First-principles data

Compound & Symmetry & System & Functional & Result & expt. \\
\hline
SnGa$_3$CN$_3$ & #6 & - & DD-r2SCANH & computed smallest direct gap 2.042 eV & - \\
AgCNSe & Pnnm & - & WC & computed smallest direct gap 2.112 eV & - \\
(010) Sr$_4$SbBr$_5$ surface & #12 & 9.2 Å thick film & hybrid DFT (HSE06) & computed smallest direct gap 1.692 eV & - \\
C$_6$HBr$_2$N$_3$O$_6$ & #5 & at 1.5 GPa & DFT-LDA & computed smallest direct gap 2.310 eV & - \\
Mg$_4$HgS$_2$Te$_3$ & #160 & - & hybrid DFT (HSE06) & computed smallest direct gap 1.167 eV & - \\
Ba$_2$SrSn$_3$O$_9$ (barium strontium tin oxide) & #65 & - & hybrid DFT (HSE06) & computed smallest direct gap 2.890 eV & - \\
Ga$_2$CuPS$_2$ & #119 & - & revTPSS & computed smallest direct gap 0.523 eV & - \\
Cs2KRbAu2P2 & Pm & at 8 GPa & DFT (PBEsol) & computed smallest direct gap 0.515 eV & - \\
NbTaI$_6$Br$_2$ & #5 & -0.75% axial strain in the [010] direction & GLLB-SC & computed smallest direct gap 0.586 eV & - \\
CaNb$_2$S$_6$ (calcium niobium sulfide) & #12 & -1% axial strain in the [100] direction & N12-SX & computed smallest direct gap 1.973 eV & - \\
Ga$_8$As$_7$Sb & #115 & - & r2SCANh & computed smallest direct gap 1.157 eV & - \\
AuKPSe$_3$ & #12 & - & DFT (PBEsol) & computed smallest direct gap 0.893 eV & band gap 1.93 eV (powder, 295 K, diffuse reflectance absorption edge) \\
rock-salt BaS & Fm-3m & +2.4% biaxial strain in the (111) plane, other dimensions held & GW (G₀W₀@HSE06) & computed smallest direct gap 4.116 eV & unstrained BaS (NaCl structure, Fm-3m): smallest direct gap 3.94 eV (2 K, at X) \\
InSb (indium antimonide) & #136 & - & hybrid DFT (HSE06) & computed smallest direct gap 0.322 eV & InSb (zincblende, F-43m): band gap 0.18 eV (298 K) \\
NiAs-type MgTe & P63/mmc & +3% biaxial strain in the (11-20) plane & AM05 & computed smallest direct gap 1.652 eV & unstrained MgTe (F-43m): band gap 3.6 eV \\
C$_2$ZnN$_2$S$_2$ & #14 & - & OFR2 & computed smallest direct gap 3.224 eV & - \\
Mg$_2$ZrTiO$_6$ (magnesium zirconium titanium oxide) & #146 & - & HSEsol & computed smallest direct gap 5.327 eV; median energy of the optical transitions 9.165 eV & - \\
LiBiF$_6$ (lithium bismuth fluoride) & #149 & - & DFT (PBEsol) & computed smallest direct gap 2.950 eV & - \\
Mg$_2$CdI$_6$ (magnesium cadmium iodide) & #12 & - & HSE06+D3 & computed smallest direct gap 3.686 eV & - \\
K$_2$CsAsO$_4$ & #121 & - & HSE03 & computed smallest direct gap 4.981 eV; hole mass (harmonic mean over directions) 3.593 m_e & - \\
CsHgInCl$_6$ (cesium mercury indium chloride) & #149 & - & DFT (PBEsol) & computed smallest direct gap 2.877 eV & - \\
Ga$_4$P$_3$As & #38 & - & DFT-LDA & computed smallest direct gap 1.221 eV & - \\
Sc$_2$SnO$_5$ (scandium tin oxide) & #36 & - & hybrid DFT (HSE06) & computed smallest direct gap 3.615 eV & - \\
(110) cubic WCaBa$_2$O$_6$ surface & - & 8.9 Å thick film & hybrid DFT (HSE06) & computed smallest direct gap 3.748 eV & bulk WCaBa2O6 (I4/m): optical gap 3.6 eV (at room temperature, from the onset of optical absorption) \\